{"formula": "CaHfO3", "sg": "Cmcm", "xc": "HSE06 hybrid DFT", "lattice constant a [Å]": 3.152, "lattice constant b [Å]": 10.40, "lattice constant c [Å]": 7.625, "density [g/cm³]": 7.087, "mean distance to the nearest neighbour [Å]": 2.131}
{"formula": "CsCdBiBr6", "sg": "P312", "xc": "HSE06 hybrid DFT", "lattice constant a [Å]": 7.369, "lattice constant c [Å]": 8.125, "density [g/cm³]": 4.058, "mean distance to the nearest neighbour [Å]": 2.907}
{"formula": "ZrAg2Sr2S5", "sg": "C2/m, No. 12", "xc": "HSE06 hybrid DFT", "lattice constant a [Å]": 13.11, "lattice constant b [Å]": 3.891, "lattice constant c [Å]": 10.28, "density [g/cm³]": 4.728, "mean distance to the nearest neighbour [Å]": 2.634, "β of the conventional cell [°]": 120.6}
{"formula": "Zr2CoZn", "sg": "P4/mmm", "xc": "DFT (PBEsol)", "lattice constant a [Å]": 3.215, "lattice constant c [Å]": 6.470}
{"formula": "K2SO4", "sg": "Pnma", "xc": "PBE0", "lattice constant a [Å]": 7.519, "lattice constant b [Å]": 5.821, "lattice constant c [Å]": 10.165, "expt.": "a = 7.423, b = 5.722, c = 10 Å (50 K, diffraction, on the paper's own axes)"}
{"formula": "CaSr2Ba3O6", "sg": "C2, No. 5", "xc": "HSE06 hybrid DFT", "lattice constant a [Å]": 6.516, "lattice constant b [Å]": 11.24, "lattice constant c [Å]": 6.453, "density [g/cm³]": 5.377, "mean distance to the nearest neighbour [Å]": 2.535, "β of the conventional cell [°]": 109.1}
{"formula": "AlB2-type YB2", "sg": "P6/mmm", "case": "Bi substituting for Y, 1 in 8", "xc": "r2SCAN meta-GGA", "lattice constant a [Å]": 3.268, "lattice constant c [Å]": 3.951, "mean distance from the doped site to its 12 nearest neighbours [Å]": 2.809, "change in volume per atom [%]": 0.307}
{"formula": "RbCsTe", "sg": "F-43m, No. 216", "xc": "HSE06 hybrid DFT", "lattice constant a [Å]": 8.776, "density [g/cm³]": 3.400, "mean distance to the nearest neighbour [Å]": 3.800}
{"formula": "BN", "sg": "F-43m, No. 216", "xc": "LAK", "lattice constant a [Å]": 3.625, "expt.": "a = 3.615 Å (zincblende, 298 K)"}
{"formula": "vulcanite CuTe", "sg": "Pmmn, No. 59", "xc": "rev-vdW-DF2", "lattice constant a [Å]": 3.215, "lattice constant b [Å]": 4.000, "lattice constant c [Å]": 7.060, "expt.": "a = 3.155, b = 4.092, c = 6.956 Å (diffraction, on the paper's own axes)"}
{"formula": "TaNO", "sg": "C2/m, No. 12", "xc": "r2SCAN meta-GGA", "lattice constant a [Å]": 13.09, "lattice constant b [Å]": 3.864, "lattice constant c [Å]": 6.732, "density [g/cm³]": 8.639, "mean distance to the nearest neighbour [Å]": 1.947, "β of the conventional cell [°]": 107.7, "expt.": "a = 12.931, b = 3.874, c = 6.698 Å (powder X-ray diffraction, on the paper's own axes)"}
{"formula": "ordered Sc0.5Ga0.5N", "sg": "P2/m, No. 10", "xc": "r2SCAN meta-GGA", "lattice constant a [Å]": 5.324, "lattice constant b [Å]": 3.098, "lattice constant c [Å]": 7.590, "density [g/cm³]": 5.679, "mean distance to the nearest neighbour [Å]": 2.141, "β of the conventional cell [°]": 91.00}
{"formula": "CdIn2O4", "sg": "I41/amd", "case": "Sr substituting for Cd, 1 in 4", "xc": "r2SCAN meta-GGA", "lattice constant a [Å]": 6.551, "lattice constant c [Å]": 9.280, "mean distance from the doped site to its 4 nearest neighbours [Å]": 2.328, "change in volume per atom [%]": 2.269}
{"formula": "IrTa9", "sg": "C2/m, No. 12", "case": "-1% [010] uniaxial strain", "xc": "r2SCAN meta-GGA", "lattice constant a [Å]": 13.92, "lattice constant b [Å]": 4.604, "lattice constant c [Å]": 5.686, "density [g/cm³]": 17.26, "mean distance to the nearest neighbour [Å]": 2.811, "shortest distance from Ta to its first shell of neighbours [Å]": 2.810}
{"formula": "vacancy-ordered double perovskite SnCs2Br6", "sg": "Fm-3m, No. 225", "xc": "r2SCAN+rVV10", "lattice constant a [Å]": 10.778, "expt.": "a = 10.8 Å"}
{"formula": "TlCo2Se2", "sg": "I4/mmm, No. 139", "xc": "DFT (PBEsol)", "lattice constant a [Å]": 3.774, "lattice constant c [Å]": 13.21, "density [g/cm³]": 8.475, "mean distance to the nearest neighbour [Å]": 2.507, "shortest distance between two atoms [Å]": 2.302, "expt.": "a = 3.847 Å (X-ray diffraction)"}
{"formula": "Al2GaPSb2", "sg": "P3m1, No. 156", "case": "under biaxial strain of +2.4% in the (0001) plane", "xc": "r2SCAN meta-GGA", "lattice constant a [Å]": 4.311, "lattice constant c [Å]": 10.20, "density [g/cm³]": 4.029, "mean distance to the nearest neighbour [Å]": 2.543, "shortest distance from Al to its first shell of neighbours [Å]": 2.361, "longest distance from Al to its first shell of neighbours [Å]": 2.668}
{"formula": "Nb4P5", "sg": "I4/m, No. 87", "case": "under biaxial strain of +0.5% in the (001) plane", "xc": "r2SCAN meta-GGA", "lattice constant a [Å]": 7.906, "lattice constant c [Å]": 4.978, "density [g/cm³]": 5.619, "mean distance to the nearest neighbour [Å]": 2.498, "shortest distance from Nb to its first shell of neighbours [Å]": 2.498, "longest distance from Nb to its first shell of neighbours [Å]": 2.632}
{"formula": "K2GeBr4", "sg": "C2/m, No. 12", "case": "under biaxial strain of -0.5% in the (001) plane", "xc": "r2SCAN meta-GGA", "lattice constant a [Å]": 13.38, "lattice constant b [Å]": 4.220, "lattice constant c [Å]": 8.891, "density [g/cm³]": 3.507, "mean distance to the nearest neighbour [Å]": 2.959, "shortest distance from Ge to its first shell of neighbours [Å]": 2.798}
{"formula": "ScNiAl2", "sg": "Cmcm", "case": "+3.6% uniaxial strain along [100]", "xc": "r2SCAN meta-GGA", "lattice constant a [Å]": 4.130, "lattice constant b [Å]": 9.452, "lattice constant c [Å]": 6.548, "density [g/cm³]": 4.096, "mean distance to the nearest neighbour [Å]": 2.449, "shortest distance from Ni to its first shell of neighbours [Å]": 2.404}
{"formula": "CdCu2SiSSe3", "sg": "Cm, No. 8", "case": "+0.8% [100] uniaxial strain", "xc": "HSE06 hybrid DFT", "lattice constant a [Å]": 8.075, "lattice constant b [Å]": 8.050, "lattice constant c [Å]": 6.703, "density [g/cm³]": 5.083, "mean distance to the nearest neighbour [Å]": 2.300, "shortest distance from Cd to its first shell of neighbours [Å]": 2.597}
{"formula": "PdPt4CrP", "sg": "P4/mmm, No. 123", "case": "point defect Ir_Pt, substituted fraction x = 1/16", "xc": "DFT (PBEsol)", "lattice constant a [Å]": 3.890, "lattice constant c [Å]": 6.770, "mean distance from the doped site to its 2 nearest neighbours [Å]": 2.383, "change in volume per atom [%]": -0.399}
{"formula": "CuAu2Mg3", "sg": "Cmmm, No. 65", "xc": "r2SCAN meta-GGA", "lattice constant a [Å]": 4.503, "lattice constant b [Å]": 13.51, "lattice constant c [Å]": 3.308, "density [g/cm³]": 8.751, "mean distance to the nearest neighbour [Å]": 2.765}
{"formula": "ZrHf2N", "sg": "Immm, No. 71", "xc": "r2SCAN meta-GGA", "lattice constant a [Å]": 3.240, "lattice constant b [Å]": 4.609, "lattice constant c [Å]": 9.466, "density [g/cm³]": 10.86, "mean distance to the nearest neighbour [Å]": 2.237}